{"formula": "tetragonal aluminium niobate", "sg": "I41md", "case": "temperature: 300", "xc": "Boltzmann equation in the hybrid HSE06", "mean lattice thermal conductivity at 300 K by the Boltzmann equation in HSE06 [W/(m K)]": 6.69, "lattice thermal conductivity in HSE06 at 300 K in the worst direction [W/(m K)]": 6.10, "ratio of the best direction's lattice thermal conductivity to the worst's at 300 K by the Boltzmann equation in HSE06": 1.15, "mean width of the phonons, as a share of their frequency, at 300 K by the Boltzmann equation in HSE06 [%]": 3.47, "share of the lattice thermal conductivity that is tunnelling between modes at 300 K by the Boltzmann equation in HSE06 [%]": 10.66, "observed": "AlNbO4 (C2/m): thermal conductivity 2 W/(m K) (polycrystal, 90.6% dense, 298 K, laser flash with DSC heat capacity)"}
{"formula": "rhombohedral AlCrB2O6", "sg": "R-3", "case": "temperature: 300", "xc": "Boltzmann equation in the hybrid HSE06", "remark": "without scattering by spins", "mean lattice thermal conductivity at 300 K by the Boltzmann equation in HSE06 [W/(m K)]": 39.87, "lattice thermal conductivity in its worst direction at 300 K by the Boltzmann equation in HSE06 [W/(m K)]": 35.87, "ratio of the best direction's lattice thermal conductivity to the worst's at 300 K by the Boltzmann equation in HSE06": 1.17}
{"formula": "ScCrO3", "sg": "Pnma", "case": "temperature: 300", "xc": "Boltzmann equation in the hybrid HSE06", "remark": "without scattering by spins", "mean lattice thermal conductivity at 300 K by the Boltzmann equation in HSE06 [W/(m K)]": 5.64, "lattice thermal conductivity in its worst direction at 300 K by the Boltzmann equation in HSE06 [W/(m K)]": 4.97, "ratio of the best direction's lattice thermal conductivity to the worst's at 300 K by the Boltzmann equation in HSE06": 1.33}